Compound & Space group & System & Functional & Mean atomic volume [Å^3/atom] & experiment \\
\hline
monoclinic O2 Si1 & C2, #5 & - & DFT (r2SCAN) & 14.9 & O2 Si1 (P3221): volume = 13.03 Å³/atom (diffraction) \\
A-type Gd$_2$O$_3$ & - & (10$\bar{1}$0)-plane biaxial strain: +0.5% & DFT (r2SCAN) & 14.3 & unstrained Gd2O3 (Ia-3): volume = 15.70 Å³/atom (diffraction) \\
Y3IrZn2 & P4/mmm & - & MS-B86bl & 21.9 & - \\
tetragonal Mn4 Ni1 Zr5 & P4/mmm, #123 & - & DFT (r2SCAN) & 18.3 & - \\